Crystal; Space group; Case; Method; Remark; Result; observed
MnNaF4; C2/m; double counting: following, kelvin: 600; PBEsol+DMFT at 600 K; -; magnetic-ion share of the DMFT DOS at the gap edge where that share is smaller (0 if gapless or if a wide band sets the gap) 79 %; -
Co2La8Si5; P1; -; DFT-r2SCAN; -; volume per atom 26.9 Å^3/atom; -
Zn3MgO4; P-43m; -; PBEsol on HSE06 bands + SOC; -; spherically averaged electron mobility μn (300 K) 226.3 cm² V⁻¹ s⁻¹; -
TiLiTe2; P-3m1; -; DFT-PBE; -; "density of states N(E) averaged over approximately EF ± 0.2 eV 0.454 states/eV per atom; average band velocity magnitude at EF 2.921 10⁵ m/s; spin polarization around the Fermi energy 23.81 %; max. atomic spin moment ms 0.946 Bohr magnetons"; -
AlI2Cl; Cmc21; -; r2SCAN+D4; -; volume per atom 40.2 Å^3/atom; -
antifluorite sodium monosulfide; Fm-3m; -; GW (G0W0@PBEsol); -; calculated minimum direct energy gap 4.208 eV; -
VFe2O5; P4122; transition: Néel; r2SCAN+U fit to orders; -; "Néel temperature in the mean-field approximation from a fit to the energies of magnetic configurations 412 K; Curie–Weiss temperature ΘCW from exchange parameters fitted to magnetic orderings -163 K; width of the magnon spectrum from mapping the energies of magnetic orders onto a spin model 59 meV; magnon velocity from energy mapping 15.0 km/s"; -
MnP-type iron(III) phosphide; -; -; PW91; -; calculated electronic band gap 0.00 eV; -
Ni2LiSi; Fm-3m; in the unit cell of LiCu2Si; DFT (LDA); -; net spin moment 0.00 Bohr magnetons per atom; -
zinc-blende AlP; F-43m; +0.8% biaxial strain in the (110) plane; HSE06@PBE; -; calculated minimum direct energy gap 3.968 eV; unstrained AlP (F-43m): smallest direct gap = 3.6 eV (298 K, at zone centre)
Zr2VN3; I4/mmm; -; MACE-MPA-0 (machine-learned potential); not the ground state; "VRH shear modulus G 110.3 GPa; E_VRH 286.5 GPa; elastic constant C11 399.2 GPa; elastic constant C12 170.6 GPa; elastic constant C13 150.0 GPa; elastic constant C33 398.6 GPa"; -
rock salt tantalum(IV) carbide; -; -; DFT-PBE; -; formation enthalpy -0.65 eV/atom; formation enthalpy = -34.1 kcal/mol (298.15 K)
rock salt lead monoselenide; Fm-3m; uniaxial strain ∥ [001]: -1%; DFT-PBEsol; -; "minimum optical phonon frequency ω_min at the Γ point (imaginary modes negative) 47.73 cm-1; average lattice thermal conductivity at 300 K 2.266 W/m·K; κL (⊥ c, 300 K) 2.096 W/m·K; lattice thermal conductivity parallel to c (300 K) 2.605 W/m·K; Tr(κL)/3 at 300 K with zero isotopic mass variance 2.279 W/m·K"; unstrained PbSe (Fm-3m): thermal conductivity = 1.6 W/(m K) (300 K, experimental lattice conductivity quoted from El-Sharkawy 1983), thermal conductivity = 1.7 W/(m K) (lattice part, approximate)
Hf5B2O13; C2; -; DFT-PBE; -; calculated electronic band gap 4.05 eV; -
Ga3P2Sb; I-4m2; -; HSE06@PBE; -; calculated minimum direct energy gap 1.179 eV; Ga3P2Sb (alloy, F-43m): band gap = 1.7 eV (film, spectroscopic ellipsometry)
3C-SiC; F-43m; +2% biaxial strain in the (110) plane; SevenNet-l3i5 (machine-learned potential); -; volume per atom 10.8 Å^3/atom; unstrained SiC (F-43m): volume = 10.35 Å³/atom (diffraction)
Zr2GaLu3F20; C2/c; -; r2SCAN, of the electrons alone, at long wavelengths; -; "refr. index 1.486; optical birefringence 0.009"; -
inverse perovskite InSm3N; -; -; DFT-PBE; -; formation enthalpy -0.91 eV/atom; -
Ag2InGe; P4/mmm; -; DFT-PBEsol; without LO-TO splitting; highest phonon wavenumber at q = 0 (without LO–TO splitting) 149 cm-1; -
SnSSe; Cm; sheet, 2 layers; r2SCAN+D3(BJ); -; energy of cleavage 0.29 J/m²; -
wurtzite silver monoiodide; -; at a pressure of 2 GPa; DFT-PBEsol; -; "cell length a 4.476 Å; c lattice constant 7.340 Å; ρ 6.121 g cm⁻³; ⟨dNN⟩ 2.744 Å; shortest Ag–neighbor distance in the first coordination shell 2.744 Å; longest Ag–neighbour distance in the first coordination sphere 2.745 Å"; "AgI (hexagonal, P63mc) at ambient pressure: a = 4.58, c = 7.49 Å (X-ray diffraction); AgI (β, wurtzite, P63mc) at ambient pressure: density = 5.67 g/cm³"
Cu3La3O7; Cm; -; DFT-r2SCAN; -; volume per atom 16.8 Å^3/atom; -
NiLaH4; Cmcm; -; DFT-r2SCAN; -; net spin moment 0.00 Bohr magnetons per atom; -
InIr2Lu; Fm-3m; -; a learned potential, quasi-harmonic to first order, on a structure that the potential relaxed and DFT didn't; -; "MLIP-predicted CLTE at T = 300 K, averaged over the three axes 8.5 ×10⁻⁶ K⁻¹; mean linear thermal expansion coefficient from 300 to 1000 K predicted by a machine-learning potential 8.8 ×10⁻⁶ K⁻¹; thermodynamic Grüneisen parameter at 300 K computed with a machine-learned interatomic potential 1.97; thermal pressure coefficient αK_T at 300 K (MLIP) 4.55 MPa/K; a-axis CTE at 300 K (MLIP) 8.5 ×10⁻⁶ K⁻¹; linear thermal expansion coefficient along the b axis at 300 K from a machine-learned potential 8.5 ×10⁻⁶ K⁻¹"; -
NbTmSr2O6; P21/c; -; DFT-PBE; -; "ρ 6.28 g cm⁻³; energy above the lowest-energy combination of other phases -21 meV/atom"; -
ZnTeO4; P2/c; -; DFT-r2SCAN; -; volume per atom 11.2 Å^3/atom; -
In8Rb3; I4/mmm; -; r2SCAN+rVV10, from the Fermi surface; -; ⟨ħω_p⟩ 3.87 eV; -
VBe2O3F3; C2; -; DFT (LDA); -; formation enthalpy -3.04 eV/atom; -
thallium monofluoride; P4/nmm; -; a fit to the RPA's screening (on r2SCAN's bands); -; reciprocal screening length 1.23 Å⁻¹; -
elemental gallium; Cmce; applied [010]–[001] shear of +3.6%; DFT-PBE; -; calculated electronic band gap 0.00 eV; unstrained Ga (Cmce): band gap = 0 eV (a metal, no gap)
AuBiO2; C2/m; -; r2SCAN, of the electrons alone, at long wavelengths; -; "refr. index 2.627; optical birefringence 0.272"; -
Ga3As2Sb; P3m1; (11-20) face, 8.2-Å-thick slab; DFT-r2SCAN; -; surface IP 5.04 eV; -